cubic Pd3Sn in Fm-3m was studied in WC, where its cell volume per atom equals 15.9 Å3/atom. In the lab, Pd3Sn (Pm-3m) shows a volume of 15.71 Å³/atom (diffraction).

MgIrAs2Se6 in P-31m was studied in r2SCAN+rVV10, where its cell volume per atom equals 22.9 Å3/atom.

orthorhombic Cu3NiO6 in Ibca was studied in r2SCAN+U, where its cell volume per atom equals 9.7 Å3/atom.

Within r2SCAN, orthorhombic Ca3TiOS4 in Pnnm is found to have a cell volume per atom of 20.5 Å3/atom.

Within r2SCAN, hexagonal Sr2Au3Zn6 in P-62m is found to have a cell volume per atom of 20.6 Å3/atom.

Within r2SCAN, trigonal SrSn2 in P-3m1 is found to have a cell volume per atom of 33.1 Å3/atom.

Within r2SCAN+rVV10, triclinic (C4H6O6)(C4H4N2) in P1 is found to have a cell volume per atom of 8.8 Å3/atom. Measurements on it find a volume of 9.63 Å³/atom (293 K, diffraction).

hexagonal Zr3Rh2Ga4 in P-6 was studied in rVV10, where its cell volume per atom equals 17.8 Å3/atom.

Within r2SCAN, GeIn2S2Te2 in Pmm2 (at 0.5 GPa) is found to have a cell volume per atom of 26.1 Å3/atom.

trigonal In5GaSb5As in P3m1 was studied in N12, where its cell volume per atom equals 32.7 Å3/atom.

orthorhombic KNbTeO6 in Ima2 was studied in r2SCAN, where its cell volume per atom equals 15.2 Å3/atom.

orthorhombic PrLuSe3 in Cmcm was studied in r2SCAN+rVV10, where its cell volume per atom equals 26.0 Å3/atom. When it is measured, the volume is 25.67 Å³/atom (193 K, diffraction).